Simulation summary

formula	space group	case	method	remark	result	experimental value
Al₆PdCo₅	Cmmm	-	PBEsol+DMFT	-	electronic specific-heat coefficient γ 31.69 mJ/(mol K²)	-
AuCa₂As	Amm2	-	r2SCAN+rVV10	-	hull distance 65 meV atom⁻¹; atomisation energy per atom 3.90 eV per atom; total density of states (TDOS) at E_F 0.19 per eV per atom; Sommerfeld constant without mass enhancement 1.76 mJ/(mol K²); volumetric mass density 6.00 g cm⁻³; formation energy with SOC -1.076 eV per atom	-
Al₂Ni₄IrRuC	P4/mmm	+1.2% strain applied along the [110] axis	PBEsol+DMFT	-	electronic specific-heat coefficient γ 15.714 mJ/(mol K²)	-
glassy C₅₉H₄₁ (at.%, ρ = 1.643 g/cm³)	-	-	r2SCAN+rVV10	a learned potential made the glass	lattice vibrational entropy at 300 K 0.723 k_B per atom; zero-point energy (ZPE) 223 meV atom⁻¹	-
AlTaTi (10-10)	P6₃/mmc	d_slab = 3.9 Å	PBEsol+DMFT	-	electronic specific-heat coefficient γ 9.903 mJ/(mol K²)	-
CaO₂H₂	C2/c	-	DFT (r2SCAN)	-	isochoric molar heat capacity at 50 K 9.0 J/(mol K); isochoric molar heat capacity at 100 K 32.5 J/(mol K); isochoric molar heat capacity at 200 K 64.5 J/(mol K); isochoric molar heat capacity at 298 K 81.0 J/(mol K); isochoric molar heat capacity at 600 K 99.0 J/(mol K); isochoric molar heat capacity at 1000 K 107.0 J/(mol K)	CaO2H2 (P-3m1): heat capacity = 87.5 J/(mol K) (298.15 K, evaluated compilation)
AlMn₂C	R3m	-	DFT (r2SCAN)	-	hull distance 24 meV atom⁻¹; atomisation energy per atom 4.60 eV per atom; total density of states (TDOS) at E_F 0.35 per eV per atom; Sommerfeld constant without mass enhancement 3.32 mJ/(mol K²); volumetric mass density 5.49 g cm⁻³	-
ZrTe₃	Cmcm	-	r2SCAN+rVV10	-	hull distance 5 meV atom⁻¹; atomisation energy per atom 4.20 eV per atom; total density of states (TDOS) at E_F 0.27 per eV per atom; Sommerfeld constant without mass enhancement 2.56 mJ/(mol K²); volumetric mass density 6.57 g cm⁻³; formation energy with SOC -0.823 eV per atom	ZrTe3 (P21/m): density = 6970 kg/m³, or 6.97 g/cm³
GaMnMo	I4mm	-	DFT (r2SCAN)	-	hull distance 144 meV atom⁻¹; atomisation energy per atom 3.96 eV per atom; total density of states (TDOS) at E_F 0.53 per eV per atom; Sommerfeld constant without mass enhancement 3.75 mJ/(mol K²); volumetric mass density 8.51 g cm⁻³	-
glassy Hf₀.₅Al₀.₂₆Zr₀.₁₅La₀.₀₉O₁.₀₉N₀.₄₉	-	-	r2SCAN+rVV10	a learned potential made the glass	lattice vibrational entropy at 300 K 2.30 k_B per atom; zero-point energy (ZPE) 71.7 meV atom⁻¹	-
V₄W	I4/m	(001)-plane biaxial strain: -1%	PBEsol+DMFT	-	electronic specific-heat coefficient γ 20.645 mJ/(mol K²)	-
CuAgPSe₄	I-4	-	r2SCAN+rVV10	-	phonon contribution to the entropy (T = 50 K) 54.6 J/(mol K); phonon contribution to the entropy (T = 100 K) 119.0 J/(mol K); phonon contribution to the entropy (T = 200 K) 212.8 J/(mol K); phonon contribution to the entropy (T = 298 K) 275.8 J/(mol K); phonon contribution to the entropy (T = 600 K) 393.4 J/(mol K); phonon contribution to the entropy (T = 1000 K) 481.6 J/(mol K)	-
SnCa₂Ge	Amm2	-	DFT (r2SCAN)	-	hull distance 22 meV atom⁻¹; atomisation energy per atom 3.56 eV per atom; total density of states (TDOS) at E_F 0.38 per eV per atom; Sommerfeld constant without mass enhancement 3.56 mJ/(mol K²); volumetric mass density 4.10 g cm⁻³; formation energy with SOC -0.732 eV per atom	-
RhZr₃Sc₃Te₂	P-62m	-	DFT (r2SCAN)	-	hull distance 68 meV atom⁻¹; atomisation energy per atom 5.12 eV per atom; total density of states (TDOS) at E_F 0.83 per eV per atom; Sommerfeld constant without mass enhancement 17.55 mJ/(mol K²); volumetric mass density 6.60 g cm⁻³; formation energy with SOC -0.762 eV per atom	-
SbAs2P	Pm	-	r2SCAN+rVV10	-	hull distance 88 meV atom⁻¹; atomisation energy per atom 3.03 eV per atom; total density of states (TDOS) at E_F 0.10 per eV per atom; Sommerfeld constant without mass enhancement 0.92 mJ/(mol K²); volumetric mass density 5.27 g cm⁻³; formation energy with SOC 0.086 eV per atom	-
Ba₆TeS₅	C2/m	-	r2SCAN+rVV10	-	phonon contribution to the entropy (T = 50 K) 74 J/(mol K); phonon contribution to the entropy (T = 100 K) 202 J/(mol K); phonon contribution to the entropy (T = 200 K) 380 J/(mol K); phonon contribution to the entropy (T = 298 K) 494 J/(mol K); phonon contribution to the entropy (T = 600 K) 700 J/(mol K); phonon contribution to the entropy (T = 1000 K) 852 J/(mol K)	-
Ga₂Mg₂Ca₂Ba	R-3m	-	DFT (r2SCAN)	-	hull distance 35 meV atom⁻¹; atomisation energy per atom 2.51 eV per atom; total density of states (TDOS) at E_F 0.36 per eV per atom; Sommerfeld constant without mass enhancement 5.95 mJ/(mol K²); volumetric mass density 3.20 g cm⁻³	-
VWSi2	Pm	-	PET-OMat, harmonic, at constant volume, on a structure that the potential relaxed and DFT didn't	-	harmonic vibrational heat capacity at T = 298 K using a machine-learning force field (MLFF) 86.8 J/(mol K)	-
GaMgCa	Pnma	-	DFT (r2SCAN)	-	hull distance 0.0 meV atom⁻¹; atomisation energy per atom 2.60 eV per atom; total density of states (TDOS) at E_F 0.64 per eV per atom; Sommerfeld constant without mass enhancement 4.56 mJ/(mol K²); volumetric mass density 3.05 g cm⁻³	-
Na2SnO3	C2/c	-	DFT (r2SCAN)	-	phonon contribution to the entropy (T = 50 K) 5.4 J/(mol K); phonon contribution to the entropy (T = 100 K) 25.8 J/(mol K); phonon contribution to the entropy (T = 200 K) 76.2 J/(mol K); phonon contribution to the entropy (T = 298 K) 120.0 J/(mol K); phonon contribution to the entropy (T = 600 K) 212.4 J/(mol K); phonon contribution to the entropy (T = 1000 K) 286.2 J/(mol K)	-
Nb₆InTe₈	P-6	-	DFT (r2SCAN)	-	hull distance 23 meV atom⁻¹; atomisation energy per atom 4.45 eV per atom; total density of states (TDOS) at E_F 0.34 per eV per atom; Sommerfeld constant without mass enhancement 12.0 mJ/(mol K²); volumetric mass density 7.56 g cm⁻³; formation energy with SOC -0.498 eV per atom	-
CoTaTe₂	P2₁/c	-	PBEsol+DMFT	-	electronic specific-heat coefficient γ 6.780 mJ/(mol K²)	-
CuIr₆Rh₅	Immm	-	DFT (r2SCAN)	-	hull distance 56 meV atom⁻¹; atomisation energy per atom 6.12 eV per atom; total density of states (TDOS) at E_F 1.19 per eV per atom; Sommerfeld constant without mass enhancement 33.6 mJ/(mol K²); volumetric mass density 17.33 g cm⁻³; formation energy with SOC 0.017 eV per atom	-
Al₃RuZr₃Si₂	P-62m	-	DFT (r2SCAN)	-	hull distance 66 meV atom⁻¹; atomisation energy per atom 5.60 eV per atom; total density of states (TDOS) at E_F 0.52 per eV per atom; Sommerfeld constant without mass enhancement 11.07 mJ/(mol K²); volumetric mass density 5.58 g cm⁻³	-